Calculated properties

At the PET-OMat-S (machine-learned potential) level, Sn6S2Se3Te [C2/m, #12] shows a lowest optical phonon at the zone centre (negative if imaginary) of -33.90 cm⁻¹.

At the r²SCAN with HSE06 band edges level, a native O interstitial in K4B10O15(OH)4 [C2/c, #15] shows a zero phonon line (electron capture at charge -1) of 3.56 eV, a relaxation energy (electron capture at charge -1) of 1.34 eV, a mean phonon energy (electron capture at charge -1) of 109 meV, a lower bound on the Huang Rhys factor (electron capture at charge -1) of 12.3, a classical barrier to nonradiative capture (electron capture at charge -1) of 0.93 eV and an emission peak if radiative (electron capture at charge -1) of 2.23 eV.

At the N12 level, Sn2CdS2Se [P3m1, #156] shows an electron effective mass of 0.26 m_e.

At the r²SCAN level, La2MgMnC [P4/mmm, #123] shows a nearest neighbours (Mn–C) of 1.95 Å, a nearest neighbours (La–C) of 2.76 Å and a nearest neighbours (La–Mg) of 3.38 Å.

At the r²SCAN level, Ti4MoCo [Cmmm] shows a density of 6.14 g/cm³, an energy above competing phases of 60 meV/atom, a cohesive energy of 4.97 eV/atom and a states at Fermi level of 0.59 per eV per atom.

At the r²SCAN level, Sr2InAlO5 [P-1, #2] shows a formation energy of -2.83 eV/atom.

At the r²SCAN level, BaAu2Ga2Sn [P-3m1, #164] shows a resistivity times mean free path along worst axis of 42.3 ×10⁻¹⁶ Ω m².

At the r²SCAN level, rutile plumbic oxide (ε_biax = +1% in the (110) plane) shows a strain normal to the (110) plane of -0.409 %.

According to LDA, alpha-TiPt (ε_biax = -2% in the (001) plane) has a density of states within about 0.2 eV of the Fermi level of 0.965 states/eV per atom and a mean Fermi velocity of 3.501 10⁵ m/s.

According to HSE06, SrAgSn [P63/mmc, #194] has a lowest optical phonon at the zone centre (negative if imaginary) of 29.22 cm⁻¹.

According to HSE06+D3, trigonal elemental selenium [P3121, #152] (ε_biax = -1.5% in the (10-10) plane) has a theoretical band gap of 2.14 eV. Experimentally, unstrained Se (hexagonal selenium, P3121) has a band gap of 1.8 eV (quoted experimental value).

According to rVV10, Sn2Sb2Te5 [P-3m1, #164] has a shear modulus (Hill average) of 22.79 GPa, a Young's modulus (Hill average) of 56.70 GPa, an elastic constant C11 of 72.58 GPa, an elastic constant C12 of 18.45 GPa and an elastic constant C13 of 26.14 GPa.